First-principles data

a learned potential, harmonic, on a structure that the potential relaxed and DFT didn't run on bismuth niobate [P2/c, No. 13] finished: frequency of the softest zone-centre optic mode with a machine-learning interatomic potential (negative when imaginary) = 55 cm^-1, ML-potential frequency of the top Gamma-point phonon excluding the LO shift = 750 cm^-1, lowest phonon frequency at cell-doubling wavevectors from a machine-learning potential (negative if imaginary) = 25 cm^-1, maximum phonon frequency (machine-learning potential) = 833 cm^-1 [experimental value: BiNbO4 (Pnna): highest zone-centre phonon 894 cm⁻¹ (powder, Raman scattering at room temperature)]
PET-MAD, harmonic, on a structure that the potential relaxed and DFT didn't run on SrPtSe₂ [Cmcm, No. 63] finished: frequency of the softest zone-centre optic mode with a machine-learning interatomic potential (negative when imaginary) = -20 cm^-1, ML-potential frequency of the top Gamma-point phonon excluding the LO shift = 238 cm^-1, lowest phonon frequency at cell-doubling wavevectors from a machine-learning potential (negative if imaginary) = 8 cm^-1, largest imaginary phonon frequency from a machine-learning potential (given as negative, 0 if none) = -20 cm^-1, maximum phonon frequency (machine-learning potential) = 242 cm^-1
PET-MAD, harmonic, on a structure that the potential relaxed and DFT didn't run on Sc₂GaO₄ [C2/m, No. 12] finished: frequency of the softest zone-centre optic mode with a machine-learning interatomic potential (negative when imaginary) = 84 cm^-1, ML-potential frequency of the top Gamma-point phonon excluding the LO shift = 695 cm^-1, lowest phonon frequency at cell-doubling wavevectors from a machine-learning potential (negative if imaginary) = 15 cm^-1, largest imaginary phonon frequency from a machine-learning potential (given as negative, 0 if none) = 0 cm^-1, maximum phonon frequency (machine-learning potential) = 745 cm^-1, mean phonon frequency ⟨ω⟩ (MLIP) = 356 cm^-1
PET-MAD, harmonic, on a structure that the potential relaxed and DFT didn't run on AlC₃N₅ [Pnma, No. 62] finished: frequency of the softest zone-centre optic mode with a machine-learning interatomic potential (negative when imaginary) = 35 cm^-1, ML-potential frequency of the top Gamma-point phonon excluding the LO shift = 1594 cm^-1, lowest phonon frequency at cell-doubling wavevectors from a machine-learning potential (negative if imaginary) = 18 cm^-1, largest imaginary phonon frequency from a machine-learning potential (given as negative, 0 if none) = 0 cm^-1, maximum phonon frequency (machine-learning potential) = 1594 cm^-1, mean phonon frequency ⟨ω⟩ (MLIP) = 754 cm^-1